Computed values

1. BAs(110) (F-43m) on top of SrN6(011) (Fddd): r2SCAN+rVV10 with HSE06 band edges hole barrier from BAs into SrN6 3.56 eV, electron barrier from SrN6 into BAs 0.40 eV
2. CoMo2S4 (C2/c): DFT (r2SCAN) mean Co Bader volume 10.3 Å3, mean Mo Bader volume 12.6 Å3, mean S Bader volume 19.2 Å3
3. ZrInBi (I4/mmm): r2SCAN+rVV10 modulus of rigidity (G) 25.6 GPa, elastic modulus 68.8 GPa, Poisson's ratio 0.35, mass density 9.00 g/cm³, inverse volume compressibility 73.8 GPa, elastic anisotropy index Aᵁ 4.8
4. SrLa3Ti4O12 (P1): r2SCAN+U second-order elastic constant C44 89.2 GPa, second-order elastic constant C55 74.8 GPa, second-order elastic constant C66 87.8 GPa, second-order elastic constant C14 -3.5 GPa, second-order elastic constant C15 -7.6 GPa, second-order elastic constant C16 -3.9 GPa
5. Zn3AgCu2 (P4/mmm): HISS+SOC (remark: doubtful: it relaxed to a cell whose proportions differ from the given one's by over 8%) average volume per atom 13.9 Å^3/atom
6. Hf4N (Pm-3m): hybrid DFT (HSE06) mean density of states in a window of roughly ±0.2 eV centred on E_F 0.776 states/eV per atom
7. Ti2Ni9Al (P4/mmm): DFT (r2SCAN) mean Ti Bader volume 8.8 Å3, mean Ni Bader volume 12.4 Å3, mean Al Bader volume 5.1 Å3
8. Cs2KMnCl6 (I4/mmm): r2SCAN+U+rVV10 magnetization 0.15 T
9. Al4SnO7 (Pmn21), (100) surface, ending in SnO over AlO, from the bulk band edges: hybrid DFT (HSE06) valence band maximum below the vacuum level 6.53 eV
10. V2W2C3 (C2/m): PET-OMat-S (machine-learned potential) bulk modulus K 276 GPa
11. CsNaHfS3 (Cmcm): r2SCAN+rVV10 E_above_hull 40 meV/atom, cohesive energy 4.69 eV atom⁻¹, mass density 4.25 g/cm³, formation energy per atom including spin-orbit coupling -1.714 eV atom⁻¹
12. SrLa2Sc2O7 (I4/mmm): hybrid DFT (HSE06) calculated E_g 4.98 eV
13. Mo2RuNi (P4/mmm): hybrid DFT (HSE06) mean density of states in a window of roughly ±0.2 eV centred on E_F 0.455 states/eV per atom, ⟨v_F⟩ 6.897 10⁵ m/s, G_VRH 134.1 GPa, VRH Young's modulus 348.9 GPa, C11 389.8 GPa, C12 279.6 GPa
14. PtAlTaO6 (P42nm): r2SCAN+SOC spin splitting of the valence band 0.00 meV, spin-orbit-induced spin splitting in the conduction band 0.00 meV, SOC-induced spin-splitting parameter α (conduction band) 0.05 eV Å
15. rubidium hexaiodotellurate (Fm-3m): vdW-DF2 calculated E_g 0.95 eV [experiment: Rb2TeI6 (P4/mnc): optical gap 1.46 eV (300 K, diffuse reflectance)]
16. SrLaMgRuO6 (Pc): DFT (r2SCAN) E_above_hull 0.0 meV/atom, cohesive energy 5.77 eV atom⁻¹, mass density 6.07 g/cm³